Ti3HfC3N in Amm2
functional: AM05
calculated bandgap energy: 0.00 eV

Na2TlPuO6 in P2_1/c
functional: DFT-HSE06
calculated bandgap energy: 2.68 eV

CaSiTeO6 in P2_1/c
functional: DFT-r2SCAN
calculated bandgap energy: 2.44 eV

Y2Sc2Sn2C in I4/mmm
functional: DFT-HSE06
calculated bandgap energy: 0.00 eV

Rb2NaNpO4 in P2/m
functional: DFT-HSE06
calculated bandgap energy: 3.30 eV

Pd2Ag8Au in C2/m
functional: DFT-r2SCAN
calculated bandgap energy: 0.00 eV

Er2O2(CN2) in P-3m1
functional: DD-r2SCANH
remark: 4f levels left out
calculated bandgap energy: 6.23 eV

LaAgSn2Se4 in P2/m
functional: DFT-HSE06
calculated bandgap energy: 1.06 eV

Rb4Au2SbP in Amm2
functional: DFT-HSE06
calculated bandgap energy: 1.60 eV

TiTeSe in P2/m
functional: DFT-HSE06
calculated bandgap energy: 0.00 eV

CuInSiSe4 in I-4
functional: DFT-HSE06
calculated bandgap energy: 2.19 eV

Na5BaBr7 in Cmcm
functional: r2SCAN+rVV10
calculated bandgap energy: 4.75 eV

SrCaF4 in I4_1/amd
functional: DFT-HSE06
calculated bandgap energy: 9.17 eV

ZrV2N in P4/nmm
functional: PBEsol+DMFT
calculated bandgap energy: 0.00 eV

SnO2 in I4/m
functional: DFT-HSE06
calculated bandgap energy: 3.61 eV
expt.: SnO2 (rutile, P42/mnm): band gap 3.8 eV (powder, UV-vis-NIR diffuse reflectance)

BeAgAuGeS4 in I-4
functional: evGW0@PBEsol
calculated bandgap energy: 1.40 eV

Cd6STe5 in P-3m1
functional: DFT-HSE06
calculated bandgap energy: 0.00 eV

La2MoO6 in I4_1/acd
functional: r2SCANh
calculated bandgap energy: 3.90 eV
expt.: optical gap 3.65 eV (at an unstated temperature, by reflection spectroscopy, on a powder)

K2GdIrO6 in Fm-3m
functional: DFT-HSE06
calculated bandgap energy: 0.15 eV

Sn3Se4Te2 in P-3m1, lattice parameters set to Pt3Se4Te2 values
functional: N12-SX
calculated bandgap energy: 0.00 eV

CaSc2Au4Zn in R-3m
functional: DFT-r2SCAN
calculated bandgap energy: 0.00 eV

SrAu2Si in Cmcm
functional: DFT-HSE06
calculated bandgap energy: 0.00 eV

Ba5Al in C2/m
functional: DFT-r2SCAN
calculated bandgap energy: 0.00 eV

Fe6O5F7 in P1
functional: DFT-HSE06
calculated bandgap energy: 1.77 eV

AlP0.109Sb0.891 in F-43m, substitutionally disordered alloy
functional: DFT-HSE06
calculated bandgap energy: 1.70 eV

Mg2Cr2O7 (110) surface in C2/m, 9.9 Å thick
functional: HSEsol
calculated bandgap energy: 1.78 eV

AuNiTe2 in R-3m
functional: r2SCAN+rVV10
calculated bandgap energy: 0.00 eV

ZrGeMoO6 in P4_2nm
functional: DFT-HSE06
calculated bandgap energy: 1.76 eV

Li2PdH2 in I4/mmm
functional: DFT-HSE06
calculated bandgap energy: 0.00 eV

cadmium(II) telluride
functional: HSE06+D3
calculated bandgap energy: 1.69 eV
expt.: band gap 1.5 eV (sphalerite, at Γ)

silver hexafluorotantalate in C2/m
functional: DFT-HSE06
calculated bandgap energy: 5.46 eV

Ga5Al3Se5S3 in P3m1
functional: rev-vdW-DF2
calculated bandgap energy: 1.04 eV